First-principles data

## ZrTiSbP (space group P-3m1)
r2SCAN meta-GGA results
ρλ product along the least favorable axis: 47.6 ×10⁻¹⁶ Ω m²

## Ta<sub>5</sub>Rh (space group P4/mmm), +2% biaxial strain parallel to (001), zero out-of-plane strain
PET-OMat-S (machine-learned potential) results
energy relative to the unstrained structure: 18.61 meV/atom
avg. in-plane stress (+ = tension): 8.187 GPa

## CaW<sub>2</sub>O<sub>6</sub> (space group C2/m), for T = 300 K
r²SCAN+U results
κ<sub>L</sub>,a: 7.0 W/(m·K)
b-direction phonon thermal conductivity k<sub>ph</sub>: 7.5 W/(m·K)
κ<sub>L</sub>,c: 3.6 W/(m·K)

## AgAlGeSe<sub>4</sub> (space group I-4)
r²SCAN+rVV10 and r²SCAN results
single-crystal elastic constant C11: 54.4 GPa
single-crystal elastic constant C12: 19.8 GPa
single-crystal elastic constant C13: 35.0 GPa
single-crystal elastic constant C33: 51.8 GPa
single-crystal elastic constant C44: 25.2 GPa
single-crystal elastic constant C66: 18.8 GPa

## Th<sub>3</sub>Ni<sub>3</sub>Sn<sub>4</sub> (space group I-43d)
r2SCAN meta-GGA results
imaginary dielectric function ε<sub>2</sub> (interband only) at 3 eV: 16
imaginary dielectric function ε<sub>2</sub> (interband only) at 5 eV: 9.6

## Mn8O13F3 (space group P1)
r²SCAN+U results
ρλ product along the least favorable axis: 484 ×10⁻¹⁶ Ω m²
degree of transport spin polarisation: 100 %

## Pd32Ga3Te9 (space group R3)
r2SCAN meta-GGA results
mean imaginary relative permittivity ε″ due to interband transitions in the 800–2500 nm range: 52.3
average C<sub>abs</sub>/V of a small sphere in water (λ = 700–1350 nm): 5.3 μm² per μm³
average C<sub>abs</sub>/V of a small sphere in water (λ = 400–700 nm): 20.4 μm² per μm³

## SnNi3S4 (space group P-43m)
DFT-LDA results
average DOS within approximately ±0.2 eV of the Fermi level: 0.823 states/eV per atom

## ErNi2P2 (space group I4/mmm)
r2SCAN meta-GGA results
formation energy from the elements: -1.10 eV per atom

## NaCaMgCo<sub>2</sub>Ge<sub>2</sub> (space group P4/nmm)
GGA-PBEsol results
formation energy from the elements: -0.35 eV per atom

## 1T-TiSe<sub>2</sub>
B3LYP results
remark: it relaxed far from the starting structure; from a calculation that gave no moduli
elastic stiffness constant C<sub>11</sub>: 79.4 GPa
elastic stiffness constant C<sub>12</sub>: 15.8 GPa
elastic stiffness constant C<sub>13</sub>: 0.0 GPa
elastic stiffness constant C<sub>33</sub>: 0.2 GPa
elastic stiffness constant C<sub>44</sub>: 0.0 GPa
elastic stiffness constant C<sub>66</sub>: 31.8 GPa
measured: C11 = 120 GPa (trigonal, single crystal, inelastic neutron scattering), C12 = 42 GPa (trigonal, single crystal, inelastic neutron scattering), C33 = 39 GPa, C44 = 14.3 GPa (trigonal, single crystal, inelastic neutron scattering), C66 = 39 GPa (trigonal, single crystal, inelastic neutron scattering)

## YP<sub>5</sub>O<sub>14</sub> (space group C2/c), N<sub>O</sub>, 8f (0.24, 0.24, 0.64), growth conditions giving the lowest defect formation energy
r²SCAN with HSE06 band edges results
remark: further charges may be stable
E<sub>form</sub> (E<sub>F</sub> at midgap): 0.75 eV

## ordered GaP<sub>0.2</sub>As<sub>0.8</sub> (space group Imm2), (001)-plane biaxial strain: +3%
r2SCAN meta-GGA results
average volume per atom: 22.9 A^3/atom

## Sc4Co3Zn (space group P4/mmm)
r2SCAN meta-GGA results
⟨q<sub>Bader</sub>⟩(Sc): 1.44 e
⟨q<sub>Bader</sub>⟩(Co): -1.48 e
⟨q<sub>Bader</sub>⟩(Zn): -1.29 e

## BaNi(SeO<sub>3</sub>)<sub>2</sub> (space group C2/c)
r²SCAN+U results
bulk modulus B: 47 GPa

## Ti3Mn (space group Immm), at 3 GPa
r2SCAN meta-GGA results
longest Ti–neighbour distance in the first coordination sphere: 3.028 Å
ΔV/V<sub>0</sub>: -1.991 %

## tetradymite-type Bi<sub>2</sub>TeSe<sub>2</sub>, neutral V<sub>Te</sub>, in the tellurium-rich limit
r²SCAN+rVV10 results
defect formation energy (no ionic relaxation): 2.38 eV
Δμ<sub>tot</sub>: 0.0 μB

## ScFeCoSi<sub>2</sub> (space group I-4m2)
r2SCAN meta-GGA results
plasma frequency ω<sub>p</sub>: 4.44 eV
rms Fermi velocity ⟨v_F²⟩^(1/2): 4.90 ×10⁵ m/s
ρ<sub>0</sub> × λ: 12.4 ×10⁻¹⁶ Ω m²
minimum plasma frequency: 3.87 eV
highest plasma frequency ω<sub>p</sub> in any direction: 5.40 eV
ρλ product along the best axis: 8.59 ×10⁻¹⁶ Ω m²

## gamma-TaON, Ag<sub>i</sub>
the study of a defect (r²SCAN, against HSE06's band edges) results
defect formation enthalpy at mid-gap E<sub>F</sub> under the growth conditions most favourable to the defect: 0.63 eV
ΔE<sub>f</sub> of the interstitial (E<sub>F</sub> at mid-gap, μ of the pure element): 0.63 eV

## Cu2GeS2Te (space group Imm2)
r2SCAN meta-GGA results
hole effective mass (harmonic mean over directions): 0.239 m0
G<sub>VRH</sub>: 32.48 GPa
Young's modulus E in the Hill approximation: 84.49 GPa
Hill-averaged Poisson ratio: 0.301
longitudinal wave velocity of the polycrystalline aggregate: 4.683 km/s

## Sc<sub>2</sub>Ru<sub>2</sub>Al (space group Immm), (001)-plane biaxial strain: +0.8%
GGA-PBEsol results
softest optical mode frequency at q = 0 (negative if unstable): 113.6 1/cm

## Sr<sub>2</sub>TeAt<sub>2</sub> (space group P-3m1)
r²SCAN+rVV10 results
electron effective mass m*: 0.51 m0

## BaNiF<sub>5</sub> (space group P2<sub>1</sub>2<sub>1</sub>2<sub>1</sub>)
r²SCAN+U results
magnetic moment per atom: 0.14 μB per atom

## Sn<sub>4</sub>O(PO<sub>4</sub>)<sub>2</sub> (space group P-1)
r2SCAN meta-GGA results
mean atoms-in-molecules (AIM) basin volume for Sn: 25.9 Å3
mean atoms-in-molecules (AIM) basin volume for P: 2.8 Å3
mean atoms-in-molecules (AIM) basin volume for O: 16.8 Å3

## La<sub>6</sub>MnSn<sub>2</sub>S<sub>14</sub> (space group P3)
r2SCAN meta-GGA results
average volume per atom: 24.5 A^3/atom

## CoPt(001)/SrNbO<sub>3</sub>(010) junction
r²SCAN+rVV10 results
work of separation: 2.70 J/m2
shortest interfacial contact distance: 2.07 Å
contact potential difference Φ(CoPt) − Φ(SrNbO<sub>3</sub>): 2.79 eV

## TaNiB<sub>3</sub> (space group Cmcm)
r2SCAN meta-GGA results
EFG V<sub>zz</sub> (Ta): 8.95 ×10²¹ V/m²
electric field gradient asymmetry η at the tantalum nucleus: 0.89
unsigned quadrupole coupling constant (QCC) of Ta: 686 MHz
maximum tantalum nuclear quadrupole resonance (NQR) frequency: 135 MHz
EFG V<sub>zz</sub> (Ni): -4.91 ×10²¹ V/m²
electric field gradient asymmetry η at the nickel nucleus: 0.36

## BaBAsO<sub>5</sub> (space group P3<sub>1</sub>21), for T = 300 K
r2SCAN meta-GGA results
C<sub>V</sub>: 2.02 MJ/(m³ K)

## CaMg<sub>2</sub>Ga<sub>4</sub> (space group C2/c)
r2SCAN meta-GGA results
unsigned quadrupole coupling constant (QCC) of Mg: 6.69 MHz
maximum magnesium nuclear quadrupole resonance (NQR) frequency: 2.00 MHz

## Ca<sub>3</sub>SbP (space group Pnma)
r²SCAN+rVV10 results
√⟨u_a²⟩ of Ca at 298 K: 0.122 Å
root-mean-square displacement of calcium atoms along b at 298 K: 0.134 Å
rms displacement of Ca along c at 298 K: 0.131 Å
√⟨u_a²⟩ of Sb at 298 K: 0.111 Å
root-mean-square displacement of antimony atoms along b at 298 K: 0.132 Å
rms displacement of Sb along c at 298 K: 0.124 Å

## Sr2FeSnO6 (space group P4/mmm)
r²SCAN+U results
magnetic moment at the Fe site: 3.56 μB

## Ba<sub>3</sub>Ga<sub>2</sub>TiO<sub>8</sub> (space group P-3m1)
r2SCAN meta-GGA results
ratio of bulk modulus to shear modulus: 1.98
v<sub>l</sub>: 5.72 km/s
transverse sound velocity: 3.14 km/s
mean sound velocity v<sub>m</sub>: 3.50 km/s
Debye temp.: 424 K
lower limit of lattice thermal conductivity: 1.1 W/(m·K)